{"compound": "NiCuSn2", "space_group": "P-3m1", "method": "r²SCAN", "elastic constant (C11) [GPa]": 155, "elastic constant (C12) [GPa]": 93.2, "elastic constant (C13) [GPa]": 73.8, "elastic constant (C33) [GPa]": 173, "elastic constant (C44) [GPa]": 69.0, "elastic constant (C14) [GPa]": 7.6}
{"compound": "BaPb(BO3)2", "space_group": "R-3", "method": "HSE", "computed band gap [eV]": 3.55}
{"compound": "CaAg2Ga2", "space_group": "I4/mmm", "system": "Cd substituting for Ga, 1 in 18", "method": "GGA-PBEsol", "substitution energy [eV]": 0.55}
{"compound": "Pb6CdSnSe8", "space_group": "P2/m", "system": "-1% uniaxial strain along [100]", "method": "r²SCAN", "volume [Å³/atom]": 28.3}
{"compound": "lanthanum aluminum oxide (LaAlO3)", "space_group": "Cmcm", "lab value": "LaAlO3 (rhombohedral perovskite, R-3c): bulk modulus = 177 GPa (XRD)", "method": "r²SCAN", "bulk modulus [GPa]": 120}
{"compound": "Mg2MnTaN4", "space_group": "P2/m", "method": "r²SCAN", "plasma frequency [eV]": 2.21, "rms Fermi velocity [×10⁵ m/s]": 3.37, "resistivity times mean free path [×10⁻¹⁶ Ω m²]": 36.1, "lowest plasma frequency [eV]": 1.70, "highest plasma frequency [eV]": 2.60, "resistivity times mean free path along best axis [×10⁻¹⁶ Ω m²]": 28.0}
{"compound": "zirconium nitride (100)/platinum disulfide monolayer", "method": "r²SCAN+rVV10", "remark": "the sheet didn't stay whole", "unrelaxed work of separation [J/m²]": 2.023, "spacing [Å]": 2.657, "work function of the contact [eV]": 2.240, "change of vacuum level on adding the sheet [eV]": 2.909}
{"compound": "FeGaAl", "space_group": "Pmmm", "method": "r²SCAN", "electrons per atom (filled shells, Al 3p)": 2.1, "band centre from the Fermi level (filled shells, Al 3p) [eV]": -3.93}
{"compound": "Ba4Cu2O7", "space_group": "P21/c", "system": "at T = 300 K", "method": "r²SCAN", "cubic forces at classical thermal displacements percent of harmonic": 18, "four phonon percent of heat carrying phonons scattering": 5, "tunnelling percent of conductivity": 7}
{"compound": "amorphous Al58Si42 oxynitride with 50% N", "method": "r²SCAN+rVV10", "remark": "a learned potential made the glass", "density [g/cm³]": 3.036, "Young's modulus [GPa]": 180.684, "mean coordination of the cations": 4.188, "mean bond length [Å]": 1.796, "formation energy [eV/atom]": -2.097}
{"compound": "Cu2HgZrS2Te2", "space_group": "C2", "system": "under uniaxial strain of -0.75% in the [001] direction", "method": "r²SCAN", "volume [Å³/atom]": 25.4}
{"compound": "NbVIr10", "space_group": "C2/m", "method": "HISS", "volume [Å³/atom]": 14.0}
{"compound": "Sc3HfZr4N8", "space_group": "R-3m", "method": "r²SCAN", "states at the Fermi level [per eV per atom]": 0.24}
{"compound": "FrCuCm2S4", "space_group": "Cmcm", "method": "HSE", "computed least direct gap [eV]": 1.96, "computed band gap with spin-orbit coupling [eV]": 1.90}
{"compound": "sodium zinc arsenate (NaZnAsO4)", "space_group": "I-4", "system": "under uniaxial strain of +2% in the [100] direction", "method": "DFT-LDA", "energy relative to the unstrained cell [meV/atom]": 0.669, "uniaxial stress, positive in tension [GPa]": 0.781}
{"compound": "K3Na2LiTeO6", "space_group": "Cc", "method": "r²SCAN", "bulk over shear modulus": 1.85, "longitudinal sound speed [km/s]": 5.44, "transverse sound speed [km/s]": 3.05, "mean sound speed [km/s]": 3.39, "Debye temperature [K]": 417, "minimum lattice thermal conductivity [W/(m K)]": 1.1}
{"compound": "Cs2Mg2SnTe4", "space_group": "C2/m", "method": "HSE", "energy of formation [eV/atom]": -0.97}
{"compound": "Ba3La2MoO9", "space_group": "P-3m1", "method": "r²SCAN", "nearest neighbours (Mo–O) [Å]": 1.92, "nearest neighbours (La–O) [Å]": 2.30, "nearest neighbours (Ba–O) [Å]": 2.88}
{"compound": "NiPtBi3", "space_group": "P21/m", "system": "under uniaxial strain of +0.75% in the [001] direction", "method": "SG4", "density of states within about 0.2 eV of the Fermi level [states/eV per atom]": 0.506}
{"compound": "CaFe2CmO6", "space_group": "P-1", "method": "r²SCAN+U", "electrons per atom (filled shells, Fe 3d)": 5.6, "band centre from the valence band top (filled shells, Fe 3d) [eV]": -6.10, "electrons per atom (filled shells, Cm 6d)": 1.2, "band centre from the valence band top (filled shells, Cm 6d) [eV]": -3.55, "electrons per atom (filled shells, Cm 5f)": 7.1, "band centre from the valence band top (filled shells, Cm 5f) [eV]": -1.11}
{"compound": "Mn2Ni9Ge", "space_group": "P4/mmm", "method": "r²SCAN", "elastic constant (C11) [GPa]": 270, "elastic constant (C12) [GPa]": 155, "elastic constant (C13) [GPa]": 155, "elastic constant (C33) [GPa]": 267, "elastic constant (C44) [GPa]": 134, "elastic constant (C66) [GPa]": 136}
{"compound": "BaPd2Cu3", "space_group": "P6/mmm", "method": "r²SCAN+SOC", "density of states within about 0.4 eV of the Fermi level [states/eV per atom]": 0.290}
{"compound": "spinel silicon nitride", "system": "S substituting for N (S_N), Δμ at the growth limit of lowest defect ΔHf", "method": "r²SCAN with HSE06 band edges", "formation energy with Fermi level at valence band top (charge +1) [eV]": 1.08}
{"compound": "LiMn2(PO4)(P2O7)", "space_group": "C2", "method": "HSE", "computed least direct gap [eV]": 2.81}
{"compound": "CdGeTeO6", "space_group": "P-31c", "method": "r²SCAN shifted to the HSE06 gap", "onset of direct absorption at 1 per μm [eV]": 4.24, "computed onset above band gap [eV]": 0.40, "onset of direct absorption at 10 per μm [eV]": 5.27, "direct absorption at 589 nm [per μm]": 0.00, "efficiency of an ideal solar cell 0.5 μm thick by direct absorption [%]": 0.0}
{"compound": "chalcopyrite ZnSiP2", "space_group": "I-42d", "lab value": "hole mass = 0.4 m_e (300 K, Hall effect)", "method": "HSE06 with spin-orbit coupling where it matters, averaged at 300 K", "mean hole mass in HSE06 [mₑ]": 0.48}
{"compound": "GeSi2O6", "space_group": "C2", "method": "r²SCAN", "energy of formation [eV/atom]": -2.59}
{"compound": "ScHf5Zr2", "space_group": "Fmm2", "method": "r²SCAN", "mean interband ε2 from 800 to 2500 nm": 37}
{"compound": "Mg6RhCu5", "space_group": "Cmmm", "method": "r²SCAN", "unscreened plasma energy of free electrons [eV]": 6.87, "least unscreened plasma energy over polarisations [eV]": 6.71, "lowest plasmon [eV]": 13.94, "plasmonic quality −ε1/ε2 at 633 nm": 0.92, "sunlight absorbed by an opaque piece [%]": 21, "daylight through a 10 nm film [%]": 28}
{"compound": "Li2PdPtH6", "space_group": "R-3", "method": "r²SCAN", "reflectance (450 nm) [%]": 67, "reflectance (550 nm) [%]": 52, "reflectance (633 nm) [%]": 42, "reflectance (650 nm) [%]": 44}
{"compound": "Na2HTeSO5F3", "space_group": "P21/c", "method": "r²SCAN shifted to the HSE06 gap", "refractive index at 589 nm (along b)": 1.59, "refractive index at 589 nm (at 24° from a)": 1.64, "refractive index at 589 nm (at 25° from c)": 1.68}
{"compound": "(010)-oriented Na2BeSe2 surface", "space_group": "Ibam", "method": "r²SCAN", "surface ionization energy [eV]": 4.51}